Computed values

## As3 La5 in #193
DFT (LDA) results
D(E) averaged from about 0.4 eV below to about 0.4 eV above EF: 0.908 states/eV per atom

## Ta2NbGe3C6 in P3m1
DFT (LDA) results
D(E) averaged from about 0.4 eV below to about 0.4 eV above EF: 0.357 states/eV per atom

## Mg3Hf3Cu3ZnIn2 in Imm2
DFT-PBEsol results
D(E) averaged from about 0.4 eV below to about 0.4 eV above EF: 0.337 states/eV per atom
G_VRH: 42.28 GPa
aggregate Young's modulus Y (VRH): 110.7 GPa
largest normal-mode wavenumber at the simulation cell's Brillouin-zone center: 268.1 cm-1
excess enthalpy over a mechanical mixture of F-43m MgHfCuZn and F-43m MgHfCuIn: -7.053 meV atom⁻¹
Poisson's ratio (Hill): 0.309

## Al1 Cu1 Sc2 in #123, neutral vacancy on the Cu sublattice, 32-atom supercell
HSE12s results
D(E) averaged from about 0.4 eV below to about 0.4 eV above EF: 0.546 states/eV per atom

## Cr3 La2 Si1 in #194
DFT-HSE06 results
D(E) averaged from about 0.4 eV below to about 0.4 eV above EF: 0.805 states/eV per atom

## Pd2 Si2 U1 in #139, biaxial ε∥ = +3.6%, (001) plane
DFT-r2SCAN results
remark: doubtful: the cells may be in different spin or electronic states, so their differences needn't come from the stated change
D(E) averaged from about 0.4 eV below to about 0.4 eV above EF: 0.570 states/eV per atom
maximum site-projected spin moment: 2.476 μB
strain energy: -21.25 meV atom⁻¹
avg. in-plane stress (+ = tension): 2.133 GPa
lab value: unstrained Pd2 Si2 U1 (I4/mmm): ordered moment 1.96 μB (powder, for U, 4.2 K, neutron diffraction)

## antiperovskite Fe3ZnC, substitutional Au impurity at the Zn site, 1 out of 8
DFT-r2SCAN results
D(E) averaged from about 0.4 eV below to about 0.4 eV above EF: 0.774 states/eV per atom
near-EF spin polarization: -56.33 %
maximum site-projected spin moment: 2.524 μB

## Mg1 N5 Ti4 in #71
DFT-PBEsol results
D(E) averaged from about 0.4 eV below to about 0.4 eV above EF: 0.307 states/eV per atom

## Mo2 Pd1 Pt7 W2 in #25, biaxial ε∥ = -0.75%, (001) plane
DFT-PBEsol results
D(E) averaged from about 0.4 eV below to about 0.4 eV above EF: 0.544 states/eV per atom
strain energy: 3.352 meV atom⁻¹
avg. in-plane stress (+ = tension): -4.810 GPa

## Pd2Au5Zn in Pbam
MS-PBEl results
D(E) averaged from about 0.4 eV below to about 0.4 eV above EF: 0.292 states/eV per atom

## SrCa2CuSi2O8 in P-3m1
MVS results
D(E) averaged from about 0.4 eV below to about 0.4 eV above EF: 0.182 states/eV per atom
near-EF spin polarization: -100 %
maximum site-projected spin moment: 0.752 μB

## YPd4P2 in P42/mnm, neutral Pd-on-P antisite, 28-atom cell
MS1 results
D(E) averaged from about 0.4 eV below to about 0.4 eV above EF: 0.547 states/eV per atom

## Ge3 Sn2 in #15, substitutional Pb impurity at the Sn site (next to 4 Ge), 1 out of 12
r²SCAN+rVV10 results
D(E) averaged from about 0.4 eV below to about 0.4 eV above EF: 0.083 states/eV per atom

## Ca3 Cu3 Ga6 Si1 Sn2 in #5
DFT (LDA) results
D(E) averaged from about 0.4 eV below to about 0.4 eV above EF: 0.254 states/eV per atom

## C4 Cr1 Mo2 W1 in #25, Pmm2 site ordering, fraction of unlike pairs = 44%
DFT-PBEsol results
D(E) averaged from about 0.4 eV below to about 0.4 eV above EF: 0.253 states/eV per atom

## Ge4 Rh6 Zr1 in #187, substitutional Sn impurity at the Ge site (6-fold site), 25% Sn-doped
DFT-HSE06 results
D(E) averaged from about 0.4 eV below to about 0.4 eV above EF: 0.291 states/eV per atom

## Nb3Ta2Mo2 in R-3m
DFT-PBEsol results
D(E) averaged from about 0.4 eV below to about 0.4 eV above EF: 0.957 states/eV per atom

## ZrNi4Ga in F-43m
DFT (LDA) results
D(E) averaged from about 0.4 eV below to about 0.4 eV above EF: 0.812 states/eV per atom

## Cu9 Pd1 Rh2 in #123, substitutional Ni impurity at the Cu site (site 3 of 4), 1 out of 36
DFT-HSE06 results
D(E) averaged from about 0.4 eV below to about 0.4 eV above EF: 0.434 states/eV per atom

## IrGe2 in C2/m, neutral Ir-on-Ge antisite (5-fold site), 36-atom cell
HSE12s results
D(E) averaged from about 0.4 eV below to about 0.4 eV above EF: 0.331 states/eV per atom

## Ni12 W1 Zn3 in #123
PBEsol+SOC results
D(E) averaged from about 0.4 eV below to about 0.4 eV above EF: 1.010 states/eV per atom
maximum site-projected spin moment: 0.396 μB
magnitude of the largest atomic orbital magnetic moment: 0.037 μB

## Au1 Cu2 Sn3 in #164, neutral interstitial Au, 36-atom supercell
optB88-vdW results
D(E) averaged from about 0.4 eV below to about 0.4 eV above EF: 0.317 states/eV per atom

## Al2 Cu1 Mo5 in #115
BEEF-vdW results
D(E) averaged from about 0.4 eV below to about 0.4 eV above EF: 0.641 states/eV per atom

## Al3 Co1 Sc3 Sn2 in #157, neutral vacancy on the Al sublattice, 27-atom supercell
DFT-PBEsol results
D(E) averaged from about 0.4 eV below to about 0.4 eV above EF: 0.447 states/eV per atom